DFT results

- amorphous Co52Fe36B12: DFT-r2SCAN (remark: a learned potential made the glass) harmonic heat capacity (500 K) 0.458 J/(g K), harmonic heat capacity (600 K) 0.464 J/(g K)
- Pd6 Sn1 Zr1 (P4/mmm, No. 123): DFT-r2SCAN absorption of a small sphere in water (400 to 700 nm) 11 μm²/μm³, absorption of a small sphere in water (700 to 1350 nm) 3.0 μm²/μm³
- Bi1 Te3 Y1 (P2_1/m, No. 11): r²SCAN+rVV10 bulk modulus 28 GPa
- Al2 Ga2 Ge1 O8 (C2/m, No. 12): DFT-r2SCAN shear modulus 98 GPa, Young's modulus 249 GPa
- Cu1 Ni6 Zn1 (P-6m2, No. 187): DFT-r2SCAN permittivity at 633 nm (ε1) -12, permittivity at 633 nm (ε2) 19
- CuCrP2S6 (P21/c): r²SCAN+rVV10 field gradient Vzz (Cu) 6.16 ×10²¹ V/m², field gradient's asymmetry (Cu) 0.05, quadrupole coupling size (Cu) 32.8 MHz, highest NQR line (Cu) 16.4 MHz, field gradient Vzz (Cr) -1.02 ×10²¹ V/m², field gradient's asymmetry (Cr) 0.92
- Au2 Na1 Te2 Tl1 (P-3m1, No. 164): r²SCAN+rVV10 colour CIELAB (L*) 68, colour CIELAB (a*) -4, colour CIELAB (b*) -5, colour CIELAB (C*) 6
- C4H18CaCl2O8 (C2/c, No. 15): r²SCAN+rVV10 bulk modulus 22 GPa
- tetragonal PbF4(001)/cubic AlAs(110) stack: r²SCAN+rVV10 work of separation 4.81 J/m², shortest distance across 1.67 Å
- B2 Cs1 O6 Ta1 (Pmn2_1, No. 31): DFT-r2SCAN volume 15 Å³ per atom [experiment: volume = 14.41 Å³/atom (diffraction)]
- I7 Nb3 Te1 (P3m1, No. 156), electron carriers: HSE06 with spin–orbit coupling Seebeck coefficient at 600 K (doping 1e+18 per cm³) -651 μV/K, Seebeck coefficient at 600 K (doping 1e+19 per cm³) -453 μV/K, Seebeck coefficient at 600 K (doping 1e+20 per cm³) -262 μV/K, Seebeck coefficient at 600 K (doping 1e+21 per cm³) -86 μV/K
- B1 Ga2 In1 Sb4 (Pm, No. 6), (001) in-plane biaxial strain of +1%: DFT-r2SCAN lowest optical phonon at the zone centre (negative if imaginary) 37.50 cm⁻¹
- CrNi9Sn2 (P4/mmm): DFT-r2SCAN electrons per atom (filled shells, Sn 5p) 3.0, band centre from the Fermi level (filled shells, Sn 5p) -4.65 eV
- Pm-3m SrTiO3(100) on Fm-3m BaO(100), fit 2: r²SCAN+rVV10 work of separation 1.08 J/m², shortest distance across 1.84 Å, interface dipole 2.50 eV
- CsSr2GaO4 (Cmcm): DFT-r2SCAN distance to the next valence band 0.00 eV
- Be1 Te2 Zn1 (P-4m2, No. 115), uniaxial ε_[001] = +1.5%, ε⊥ = 0: DSH calculated band gap 2.8 eV